Calculated properties

Within r2SCAN0, LiAlO2 (space group I41/amd) is found to have a calculated minimum direct band gap of 10.01 eV, a D_calc of 3.61 g/cm3 and an energy above the lowest-energy combination of other phases of 31 meV atom⁻¹. Experimentally, LiAlO2 (I41/amd) has a density of 3.51 g/cm³ (δ). Within HSE06+D3, CdBr2 (space group Cmcm) is found to have a calculated minimum direct band gap of 3.65 eV, a D_calc of 4.82 g/cm3 and an energy above the lowest-energy combination of other phases of 79 meV atom⁻¹. Experimentally, CdBr2 (C19, R-3m) has a density of 5.192 g/cm³. Experimentally, CdBr2 (R-3m) has a band gap of 4.5 eV. Within r2SCAN, Na4SnO3 (space group Cc) is found to have a calculated minimum direct band gap of 2.28 eV. CsMgBr3 (space group Pm-3m) was studied in HSE06, where its calculated minimum direct band gap equals 4.22 eV. inverse trirutile Cr2TeO6 was studied in HSE06, where its calculated minimum direct band gap equals 3.46 eV. Within HSE06, CaMg2TeO6 (space group R3) is found to have a calculated minimum direct band gap of 5.23 eV. Be5CN2 (space group I-4m2) was studied in r2SCAN, where its calculated minimum direct band gap equals 2.99 eV. Within r2SCAN+rVV10, Ac2GeBr2 (space group R-3m) is found to have a calculated minimum direct band gap of 0.73 eV. Within HSE06, cubic Na3PS4 is found to have a calculated minimum direct band gap of 3.33 eV. In the lab, Na3PS4 (P-421c) shows a band gap of 4.05 eV (powder, UV-vis diffuse reflectance). K2PdAs2 (space group Cmcm) was studied in PBE, where its calculated minimum direct band gap equals 0.63 eV. Mg(NH2)Br (space group C2221) was studied in HSE06, where its calculated minimum direct band gap equals 5.40 eV. Within HSE06, Hg3TiS2F6 (space group P-3m1) is found to have a calculated minimum direct band gap of 4.45 eV. Within r2SCAN, CuF3 (space group Im-3) is found to have a calculated minimum direct band gap of 1.82 eV. CsHg2I5 (space group R32) was studied in HSE06, where its calculated minimum direct band gap equals 2.05 eV. Within HSE06, CaCuSF (space group P4/nmm) is found to have a calculated minimum direct band gap of 2.81 eV, a D_calc of 4.20 g/cm3 and an energy above the lowest-energy combination of other phases of 6 meV atom⁻¹. Li5Te2Br (space group P3m1) was studied in HSEsol, where its calculated minimum direct band gap equals 3.46 eV, its D_calc equals 3.30 g/cm3 and its energy above the lowest-energy combination of other phases equals 32 meV atom⁻¹. YBiOS2 (space group P4/nmm) was studied in HSE06, where its calculated minimum direct band gap equals 1.10 eV. KNa2B3O6 (space group P21/c) was studied in HSE06, where its calculated minimum direct band gap equals 6.12 eV. Within HSE06, ilmenite AgSbO3 (space group R-3) is found to have a calculated minimum direct band gap of 1.59 eV. Measurements on AgSbO3 (Fd-3m) find a band gap of 2.3 eV (powder, spectroscopic ellipsometry). Within HSE06, orthorhombic PbF2 is found to have a calculated minimum direct band gap of 5.79 eV. Measurements on PbF2 (CaF2 type, Fm-3m) find a band gap of 5.0 eV (approximate). Within HSE06+D3, CsPbF3 (space group R3c) is found to have a calculated minimum direct band gap of 4.79 eV, a D_calc of 6.06 g/cm3 and an energy above the lowest-energy combination of other phases of -18 meV atom⁻¹. Measurements on CsPbF3 (Pm-3m) find a density of 6 g/cm³. Within HSE06, BeSi2CN2 (space group Cm) is found to have a calculated minimum direct band gap of 3.11 eV. Within HSE06, (NO2)H4F5 (space group I-4) is found to have a calculated minimum direct band gap of 6.07 eV. Within HSE06, InIrF6 (space group Fm-3m) is found to have a calculated minimum direct band gap of 2.80 eV.